DFT results

When MnPt5 [C2/m] is calculated with DFT (r2SCAN), the energy above hull (E_hull) is 41 meV/atom, the E_coh is 5.59 eV atom⁻¹, the DOS at the Fermi level is 1.07 per eV per atom, the Sommerfeld constant without mass enhancement is 15.12 mJ/(mol K²), the volumetric mass density is 18.86 g/cm³ and the ΔH_f (incl. SOC) is -0.301 eV atom⁻¹.

As measured, TaC (Fm-3m) has a linear thermal expansion coefficient of 6.3 10⁻⁶/K (fcc), a heat capacity of 36.72 J/(mol K) (298 K, quoted from the NIST Chemistry WebBook) and a standard entropy of 42.258 J/(mol K) (298 K). When rocksalt TaC is calculated with DFT (PBEsol), the orientation-averaged linear thermal expansion coefficient α_L(300 K) is 5.157 ppm/°C, the mode-averaged Grüneisen parameter at room temperature is 1.916, the Cp (300 K) is 37.22 J/(mol K) and the absolute entropy at 298.15 K is 40.70 J/(mol K).

We ran PBEsol+DMFT on Ni4Au2CuAg2 [C2/m] and found that its γ is 55.206 mJ/(mol K²).

When La₆MgCu₂ [Immm] is calculated with DFT (r2SCAN), the energy above hull (E_hull) is 39 meV/atom, the E_coh is 3.74 eV atom⁻¹, the DOS at the Fermi level is 1.07 per eV per atom, the Sommerfeld constant without mass enhancement is 22.68 mJ/(mol K²) and the volumetric mass density is 5.81 g/cm³.

When Ce₂EuS₂F₄ [I4/mmm] is calculated with DFT (r2SCAN), the energy above hull (E_hull) is 17 meV/atom, the E_coh is 5.78 eV atom⁻¹, the DOS at the Fermi level is 0.82 per eV per atom, the Sommerfeld constant without mass enhancement is 17.37 mJ/(mol K²) and the volumetric mass density is 5.97 g/cm³.

When Yb₅Ni₄Ge₁₀ [P4/mbm] is calculated with DFT (r2SCAN), the energy above hull (E_hull) is 23 meV/atom, the E_coh is 4.17 eV atom⁻¹, the DOS at the Fermi level is 0.74 per eV per atom, the Sommerfeld constant without mass enhancement is 33.2 mJ/(mol K²), the volumetric mass density is 9.01 g/cm³ and the ΔH_f (incl. SOC) is -0.635 eV atom⁻¹.

When FeBe3 [P4/mmm] (+1.6% uniaxial strain along [110], other dimensions held) is calculated with PBEsol+DMFT (remark: not the ground state), the γ is 22.968 mJ/(mol K²).

When Mn₃Co₈Si₅ [Pm-3m] is calculated with DFT (r2SCAN), the energy above hull (E_hull) is 5 meV/atom, the E_coh is 4.91 eV atom⁻¹, the DOS at the Fermi level is 0.19 per eV per atom, the Sommerfeld constant without mass enhancement is 7.0 mJ/(mol K²) and the volumetric mass density is 7.46 g/cm³.

We ran DFT (r2SCAN) on Ni2AuSn2Sb2 [R-3m] and found that its energy above hull (E_hull) is 61 meV/atom, its E_coh is 3.61 eV atom⁻¹, its DOS at the Fermi level is 0.44 per eV per atom, its Sommerfeld constant without mass enhancement is 7.35 mJ/(mol K²), its volumetric mass density is 9.32 g/cm³ and its ΔH_f (incl. SOC) is -0.134 eV atom⁻¹.

When Ru2Rh [C2/m] is calculated with DFT (r2SCAN), the energy above hull (E_hull) is 14 meV/atom, the E_coh is 6.01 eV atom⁻¹, the DOS at the Fermi level is 0.93 per eV per atom, the Sommerfeld constant without mass enhancement is 6.54 mJ/(mol K²) and the volumetric mass density is 12.45 g/cm³.

As measured, LaRhSn (ZrNiAl type, P-62m) has a Sommerfeld coefficient of 8.79 mJ/(mol K²) (single crystal, fit over 2-15 K, specific heat). We ran DFT (r2SCAN) on LaRhSn [C2/m] and found that its energy above hull (E_hull) is 0.0 meV/atom, its E_coh is 5.15 eV atom⁻¹, its DOS at the Fermi level is 0.33 per eV per atom, its Sommerfeld constant without mass enhancement is 2.37 mJ/(mol K²), its volumetric mass density is 8.16 g/cm³ and its ΔH_f (incl. SOC) is -0.935 eV atom⁻¹.

We ran r2SCAN+rVV10 on amorphous (TiO₂)₀.₇₀₁(Bi₂O₃)₀.₂₉₉ (remark: a learned potential made the glass) and found that its vibrational entropy at room temperature is 2.69 k_B per atom and its zero-point energy per atom is 63.4 meV/atom.

When CoPt₅ [P4/mmm] is calculated with PBEsol+DMFT, the γ is 64.56 mJ/(mol K²).

We ran PBEsol+DMFT on ScNiBi₂ [P4/nmm] and found that its γ is 5.648 mJ/(mol K²).

When Ti₄GaN₂ [P6₃/mmc] is calculated with r2SCAN, harmonic, at constant volume, the constant-volume heat capacity at 298 K (r2SCAN, harmonic approximation) is 139.3 J/(mol K).

When MnRh₆Pd [P4/mmm] is calculated with DFT (r2SCAN), the energy above hull (E_hull) is 86 meV/atom, the E_coh is 5.06 eV atom⁻¹, the DOS at the Fermi level is 1.45 per eV per atom, the Sommerfeld constant without mass enhancement is 27.28 mJ/(mol K²) and the volumetric mass density is 11.67 g/cm³.